Crystal, Space group, Case, Functional, Driving force to decompose in water at pH 3 and 0.8 V [eV per atom], Share of its atoms other than O and H that dissolve or leave as gas at pH 3 and 0.8 V [%], "Volume of the solids with oxygen that it turns into at pH 3 and 0.8 V, over its own"
Ni2Co(PO4)2, #4, pH: 3, "a Pourbaix diagram (r2SCAN+U, with tabulated energies of ions and oxides)", 0.16, 100, 0.0